First-principles data

| Compound | Symmetry | Case | Theory | Mean atomic volume [Å³ per atom] | measured |
|---|---|---|---|---|---|
| Rh7Ir | Fm-3m | - | r2SCAN | 13.8 | - |
| Rb3Ag2NpBr9 | #164 | - | r²SCAN+rVV10 | 34.3 | - |
| Sr2NF | R-3m | - | r²SCAN+rVV10 | 18.5 | - |
| InSb2 | #164 | - | r2SCAN | 28.9 | - |
| La2PtSi3 | #191 | - | r2SCAN | 22.0 | - |
| Ca4Mg | #12 | - | r2SCAN | 38.7 | - |
| Rh5PdAl4 | P4/mmm | - | r2SCAN | 13.5 | - |
| tetrafluoromethane phase II | - | - | HSE06+D3 | 13.3 | volume = 13.32 Å³/atom (diffraction) |
| KRb2InF4 | #6 | - | PBEsol | 21.2 | - |
| HfPtCuZn | #216 | - | r2SCAN | 15.5 | - |
| V3Ni | Pm-3n | - | r2SCAN | 12.5 | - |
| Ge4SSe2Te | P4mm | - | LDA | 22.0 | - |
| LaInCaTe3 | #63 | - | r2SCAN | 39.2 | - |
| BaMo2O6 | #12 | - | r2SCAN | 13.7 | - |
| BaMg3Sn2 | #12 | - | r2SCAN | 28.9 | - |
| Al0.923B0.077As | F-43m | random alloy | r2SCAN | 22.1 | - |
| Ba2BiInSe5 | Cmc21 | - | SCAN | 30.9 | volume = 30.29 Å³/atom (293 K, diffraction) |
| MgGeN2 (magnesium germanium nitride) | #166 | (10-10) plane strained biaxially by +3% | PBEsol | 9.9 | - |
| rock-salt indium monoselenide | #225 | +2% strain applied along the [001] axis | rev-vdW-DF2 | 25.6 | - |
| AlC | #147 | - | r²SCAN+rVV10 | 12.5 | - |
| ordered Hg0.2Cd0.8O | #166 | - | r2SCAN | 14.2 | - |
| α-lead(IV) oxide | #60 | - | r2SCAN | 13.7 | volume = 13.49 Å³/atom (diffraction) |
| FeBe2Si | #216 | - | r2SCAN | 9.6 | - |
| Sr2UP2O10 | #12 | - | MACE-MPA-0 (machine-learned potential) | 14.7 | - |